First-principles data

MACE-MPA-0 (machine-learned potential) gives ordered Zn$_{0.5}$Cd$_{0.5}$Al$_{2}$O$_{4}$ (C2/m) a bulk modulus of 186 GPa.
r2SCAN+rVV10 predicts that C$_{6}$H$_{4}$CoN$_{4}$O$_{2}$ (P2$_{1}$2$_{1}$2$_{1}$) has a bulk modulus of 18 GPa.
Measurements on AlO(OH) (Pmn21) find a bulk modulus of 152 GPa (powder, static compression). r2SCAN+rVV10 gives AlO(OH) (Pmn21) a bulk modulus of 180 GPa.
r2SCAN+rVV10 gives Ba$_{3}$Bi$_{2}$Se$_{6}$ (C2/m) a bulk modulus of 42 GPa.
DFT (r2SCAN) gives Sc$_{4}$PdAu$_{5}$ (P4/mmm) a bulk modulus of 123 GPa.
EAM (force field) gives Ni$_{2}$AuAg$_{3}$ (P4/mmm) a bulk modulus of 135 GPa.
DFT (r2SCAN) predicts that Ba$_{3}$In$_{2}$MoO$_{9}$ (P$\bar{3}$m1) has a bulk modulus of 141 GPa.
DFT (r2SCAN) gives yttrium orthoscandate (YScO$_{3}$) (P6$_{3}$cm) a bulk modulus of 162 GPa.
r2SCAN+U gives cubic perovskite rubidium nickel trifluoride a bulk modulus of 85 GPa.
DFT (r2SCAN) gives Ba2Pt3AuGa4 (P-4m2) a bulk modulus of 88 GPa.
As measured, LiNbO3 (R3c) has a bulk modulus of 112 GPa. r2SCAN+rVV10 predicts that trigonal lithium metaniobate has a bulk modulus of 122 GPa.
DFT (r2SCAN) gives LiCu$_{2}$NbS$_{4}$ (I$\bar{4}$) a bulk modulus of 28 GPa.